Computed values

| formula | space group | measured | method | remark | result |
|---|---|---|---|---|---|
| CaN₇ | Fmmm | - | r²SCAN | the magnetic order is undecided | maximum magnetic moment on an individual atom 0.12 Bohr magnetons; magnetization 0.03 T; absolute DOS spin polarization at E_F 6 % |
| Zr₃O₇ | P2₁/c | - | r2SCAN+rVV10 | - | maximum magnetic moment on an individual atom 0.57 Bohr magnetons; magnetization 0.00 T; ferromagnetic stabilization energy relative to the lowest competing magnetic order -42 meV per magnetic atom |
| Ti2NbSn | P42/mmc | - | r²SCAN | the magnetic order is undecided | maximum magnetic moment on an individual atom 0.61 Bohr magnetons; magnetization 0.28 T; absolute DOS spin polarization at E_F 21 %; ferromagnetic stabilization energy relative to the lowest competing magnetic order 0.0 meV per magnetic atom |
| AlCo₆Ti₅ | Immm | - | r²SCAN | - | maximum magnetic moment on an individual atom 1.32 Bohr magnetons; magnetization 0.36 T; absolute DOS spin polarization at E_F 80 %; ferromagnetic stabilization energy relative to the lowest competing magnetic order 77 meV per magnetic atom |
| V3W5Cu2 | P-1 | - | r²SCAN | the magnetic order is undecided | maximum magnetic moment on an individual atom 1.33 Bohr magnetons; magnetization 0.03 T; absolute DOS spin polarization at E_F 0.00 % |
| VLi₂O₃ | C2/m | - | r2SCANh | - | maximum magnetic moment on an individual atom 0.77 Bohr magnetons; magnetization 0.00 T; ferromagnetic stabilization energy relative to the lowest competing magnetic order -10 meV per magnetic atom |
| hcp FeH | P63/mmc | FeH (ε' (double hcp), P63/mmc): saturation moment per atom = 1.1 μB (0 K, approximate, x about 1) | r²SCAN | - | maximum magnetic moment on an individual atom 2.49 Bohr magnetons; magnetization 2.19 T; absolute DOS spin polarization at E_F 64 %; ferromagnetic stabilization energy relative to the lowest competing magnetic order 40 meV per magnetic atom |
| Fe₂Sr₃Si₃O₁₂ | Ia3̄d | - | r2SCAN+U | - | maximum magnetic moment on an individual atom 4.08 Bohr magnetons; magnetization 0.00 T; ferromagnetic stabilization energy relative to the lowest competing magnetic order -8 meV per magnetic atom |
| Ga2RuO5 | P2/m | - | r²SCAN | - | maximum magnetic moment on an individual atom 1.16 Bohr magnetons; magnetization 0.00 T |
| CoBaTeO₆ | P312 | - | r2SCAN+U | - | maximum magnetic moment on an individual atom 0.96 Bohr magnetons; magnetization 0.00 T; ferromagnetic stabilization energy relative to the lowest competing magnetic order -1 meV per magnetic atom |
| Ba8Pd8O23 | P-1 | - | r2SCAN+U | - | maximum magnetic moment on an individual atom 0.19 Bohr magnetons; magnetization 0.00 T |
| Ca₄C₃ | P1̄ | - | r²SCAN | the magnetic order is undecided | maximum magnetic moment on an individual atom 0.03 Bohr magnetons; magnetization 0.04 T; absolute DOS spin polarization at E_F 6 % |
| Laves phase Fe₃U₂Ge | P6₃/mmc | net moment = 0.15 μB/atom (roughly, at 10 K, by magnetisation measurements, on a single crystal) | r²SCAN | - | maximum magnetic moment on an individual atom 2.33 Bohr magnetons; magnetization 0.25 T; absolute DOS spin polarization at E_F 44 % |
| Hf₈MnTe₆ | Pmmn | - | r²SCAN | the magnetic order is undecided | maximum magnetic moment on an individual atom 2.87 Bohr magnetons; magnetization 0.00 T; absolute DOS spin polarization at E_F 0.00 %; ferromagnetic stabilization energy relative to the lowest competing magnetic order -2 meV per magnetic atom |
| Zn₃Ti₃N | Fd3̄m | - | r²SCAN | the magnetic order is undecided | maximum magnetic moment on an individual atom 0.19 Bohr magnetons; magnetization 0.00 T; absolute DOS spin polarization at E_F 0.00 %; ferromagnetic stabilization energy relative to the lowest competing magnetic order -1 meV per magnetic atom |
| Fe2HfSe4 | C2/m | - | r2SCAN+U+rVV10 | - | maximum magnetic moment on an individual atom 3.37 Bohr magnetons; magnetization 0.00 T; ferromagnetic stabilization energy relative to the lowest competing magnetic order -149 meV per magnetic atom |
| NiNd₂BaO₅ | Immm | - | r²SCAN | 4f moments left out | maximum magnetic moment on an individual atom 1.55 Bohr magnetons; magnetization 0.00 T; ferromagnetic stabilization energy relative to the lowest competing magnetic order -79 meV per magnetic atom |
| Zn₃PtPdIrCoCr | Pmma | - | r²SCAN | - | maximum magnetic moment on an individual atom 1.95 Bohr magnetons; magnetization 0.00 T; absolute DOS spin polarization at E_F 0.00 %; ferromagnetic stabilization energy relative to the lowest competing magnetic order -41 meV per magnetic atom |
| CuHfF2 | P1 | - | r²SCAN | the magnetic order is undecided | maximum magnetic moment on an individual atom 0.29 Bohr magnetons; magnetization 0.04 T; absolute DOS spin polarization at E_F 15 % |
| Ga₉Co₁₀Mn | I4/m | - | r²SCAN | the magnetic order is undecided | maximum magnetic moment on an individual atom 3.45 Bohr magnetons; magnetization 0.33 T; absolute DOS spin polarization at E_F 36 %; ferromagnetic stabilization energy relative to the lowest competing magnetic order 2 meV per magnetic atom |
| Pt₄Fe | I4/m | - | r²SCAN | - | maximum magnetic moment on an individual atom 3.46 Bohr magnetons; magnetization 0.75 T; absolute DOS spin polarization at E_F 58 %; ferromagnetic stabilization energy relative to the lowest competing magnetic order 73 meV per magnetic atom |
| Cu₃Y₃O₈ | Cmc2₁ | - | r2SCAN+U | - | maximum magnetic moment on an individual atom 0.62 Bohr magnetons; magnetization 0.00 T; ferromagnetic stabilization energy relative to the lowest competing magnetic order -45.5 meV per magnetic atom |
| Sc₃LaSi₃ | Immm | - | r²SCAN | the magnetic order is undecided | maximum magnetic moment on an individual atom 0.25 Bohr magnetons; magnetization 0.00 T; absolute DOS spin polarization at E_F 0.00 %; ferromagnetic stabilization energy relative to the lowest competing magnetic order -1 meV per magnetic atom |
| Cr₂PoTe₂ | C2/c | - | r²SCAN | - | maximum magnetic moment on an individual atom 3.45 Bohr magnetons; magnetization 0.54 T; absolute DOS spin polarization at E_F 68 %; ferromagnetic stabilization energy relative to the lowest competing magnetic order 25 meV per magnetic atom |